- S2 Sc6 Se2 Te5 (No. 12): r²SCAN+D3(BJ) (remark: without LO-TO splitting) ω_max(Γ) 339 1/cm
- Ge7 Pb1 Sn4 (No. 156): PET-OMat-S (machine-learned potential) (remark: without LO-TO splitting) ω_max(Γ) 239 1/cm
- Nb1 Ni2 (No. 63), (001) biaxial strain, ε = +0.8%: SevenNet-0 (machine-learned potential) (remark: without LO-TO splitting) ω_max(Γ) 235 1/cm
- Au1 Cu1 Ga4 (No. 123): r2SCAN (remark: without LO-TO splitting) ω_max(Γ) 218 1/cm
- Au1 K1 Se2 (No. 127): PBEsol (remark: without LO-TO splitting) ω_max(Γ) 227 1/cm; vs expt.: highest zone-centre phonon 231 cm⁻¹ (far-infrared absorption)
- Mo1 O5 S1 (No. 2): r²SCAN+U (remark: without LO-TO splitting) ω_max(Γ) 1161 1/cm
- RbGaH2 (Pnma): r2SCAN (remark: without LO-TO splitting) ω_max(Γ) 1593 1/cm
- Na1 Sc1 Te2 (No. 194): LDA (remark: without LO-TO splitting) ω_max(Γ) 257 1/cm